First-principles data

r²SCAN+rVV10 gives Cs2RbPb2Cl7 in I4/mmm a volume of 36.6 Å³ per atom. Experiment gives BiCu3S3 (P212121) a volume of 19.26 Å³/atom (diffraction). PBE predicts that wittichenite BiCu3S3 has a volume of 19.8 Å³ per atom. r2SCAN predicts that Ag1 Cu2 Ge1 S4 in I-42m, no. 121 has a volume of 19.3 Å³ per atom. SevenNet-0 (machine-learned potential) predicts that Co2 Mo1 Nb1 Si4 in P-4m2, no. 115 has a volume of 13.1 Å³ per atom.